Calculated properties

Mg2Rh4GaSn [P4/mmm]; DFT (r2SCAN); colour CIELAB (L*): 77; colour CIELAB (a*): -3; colour CIELAB (b*): 5; colour CIELAB (C*): 6
Ca2SiO4 [C2]; DFT (r2SCAN); mean Bader basin volume (Ca): 12.3 Å³; mean Bader basin volume (Si): 2.8 Å³; mean Bader basin volume (O): 15.9 Å³
defect chalcopyrite mercury indium selenide; r2SCAN+rVV10; volume: 28.6 Å³/atom [measured: volume 28.00 Å³/atom (diffraction)]
Sc4Ir3Ag [P4/mmm], 193Ir Mössbauer resonance; DFT (r2SCAN); mean isomer shift against Ir metal: 1.28 mm/s
Ru2RhCo [P2/m]; SevenNet-l3i5 (machine-learned potential); shear modulus (Hill average): 82.33 GPa; Young's modulus (Hill average): 221.9 GPa; Poisson's ratio (Hill average): 0.348; longitudinal speed of sound in a polycrystal: 5.568 km/s; transverse speed of sound in a polycrystal: 2.691 km/s; elastic Debye temperature: 380.2 K
Mg4Ag5Ga2 [C2/m]; DFT (r2SCAN); states at the Fermi level: 0.25 per eV per atom
Ca4As2Te [Fd-3m]; r2SCAN+rVV10; shear modulus: 8.9 GPa; Young's modulus: 24.7 GPa; Poisson ratio: 0.39; density: 2.99 g/cm³; hydrostatic bulk modulus: 36.1 GPa; universal anisotropy index: 1.7
Sr2MgGa7 [C222]; HSE12s; volume: 21.8 Å³/atom
LaSbTe [P4/nmm]; PBEsol with spin–orbit coupling; electron phonon coupling lambda: 0.38; three lowest branches share of lambda: 16 %; superconducting temperature: 0.13 K; superconducting temperature anisotropic: 0.79 K; superconducting temperature by McMillan's formula: 0.15 K; superconducting temperature by Allen and Dynes formula: 0.16 K
MnH10C8O12 [P-1]; r2SCAN+U+rVV10; Curie Weiss temperature: -0.75 K
Fe5Sn [Cmmm]; r2SCAN+rVV10; width of the hyperbolic range of photon energy: 0.00 eV; chroma C*: 2; lightness L*: 77; redness a*: 2; yellowness b*: 1; least plasma energy over polarisations: 5.29 eV
LaY2Ir7Cu2 [R-3m], 193Ir Mössbauer spectrum; DFT (r2SCAN); mean isomer shift against Ir metal: 1.06 mm/s